K<sub>2</sub>NaCdF<sub>6</sub> (P2<sub>1</sub>/c) was studied in HSE06, where its calculated E<sub>g</sub> equals 0.44 eV.
KAgYCl5 (C2/c) was studied in HSE06, where its calculated E<sub>g</sub> equals 5.01 eV.
CrRu<sub>2</sub>Ga (Fm-3m) was studied in LDA, where its calculated E<sub>g</sub> equals 0.00 eV.
Within HSE06, TaMo2Si6 (C222) is found to have a calculated E<sub>g</sub> of 0.00 eV.
Within HSE06, TlCuMnCl<sub>6</sub> (C2) is found to have a calculated E<sub>g</sub> of 1.24 eV.
Co<sub>2</sub>Ni<sub>2</sub>Pt<sub>5</sub> (C2/m) was studied in r2SCAN, where its calculated E<sub>g</sub> equals 0.00 eV.
Within evGW0@r²SCAN, ordered In<sub>0.75</sub>Al<sub>0.25</sub>Sb (Pm) is found to have a calculated E<sub>g</sub> of 0.79 eV.
Within HISS, Mn<sub>2</sub>Ni<sub>4</sub>PtPd (Pmmm) (+0.75% biaxial strain in the (001) plane) is found to have a calculated E<sub>g</sub> of 0.00 eV.
Sr<sub>2</sub>LaAl<sub>2</sub>NbO<sub>9</sub> (P-3m1) was studied in HSE06, where its calculated E<sub>g</sub> equals 4.55 eV.
Within HSE06, La<sub>3</sub>ZnAlSe<sub>7</sub> (P6<sub>3</sub>) is found to have a calculated E<sub>g</sub> of 2.67 eV.
When LuCoGa5 (P4/mmm) is measured, the band gap is 0 eV (a metal, no gap). LuCoGa<sub>5</sub> (P4/mmm) was studied in r2SCAN, where its calculated E<sub>g</sub> equals 0.00 eV.
SrPt<sub>3</sub>Ga<sub>4</sub> (P4/mmm) was studied in r2SCAN, where its calculated E<sub>g</sub> equals 0.00 eV.
Rb<sub>2</sub>AuSb (Cmcm) was studied in G0W0 with spin-orbit coupling, where its calculated E<sub>g</sub> equals 2.01 eV.
CaZn<sub>2</sub>S<sub>3</sub> (C2/m) was studied in HSE12, where its calculated E<sub>g</sub> equals 2.99 eV.
When Cu2ZnGeS2Se2 (alloy, I-4) is measured, the band gap is 1.69 eV (film, external quantum efficiency edge). Within HSE06, Cu2ZnGeS2Se2 (Fmm2) is found to have a calculated E<sub>g</sub> of 1.15 eV.
Within HSE06, TaNiP<sub>8</sub> (P-31c) is found to have a calculated E<sub>g</sub> of 0.00 eV.